Computed values

Measurements on Mn3V2O8 (Cmce) find a bulk modulus of 116 GPa (high-pressure XRD to 12 GPa). We ran r²SCAN+U, Reuss's bound at 300 K on Mn3V2O8 (Cmce) and found that its r2SCAN+U Reuss bulk modulus BR at room temperature is 108.7 GPa.